Computed values

| Compound | Symmetry | System | Functional | Result | measured |
|---|---|---|---|---|---|
| SiO2 | P1, triclinic | B on the Si site (site 2 of 4), 1 out of 8 | DFT-LDA | net spin moment of the cell 1 μB; largest spin moment on one atom 0.246 μB | - |
| BN | P-6m2 | - | DFT (PBE) | volume 5.9 Å³ per atom | BN (F-43m): volume = 5.91 Å³/atom (diffraction) |
| Rb7Au5O2 | Immm, orthorhombic | - | r2SCAN meta-GGA | formation energy -0.66 eV per atom | - |
| CuPtTe3 | R3m | - | DFT (PBE) | formation energy -0.23 eV per atom | - |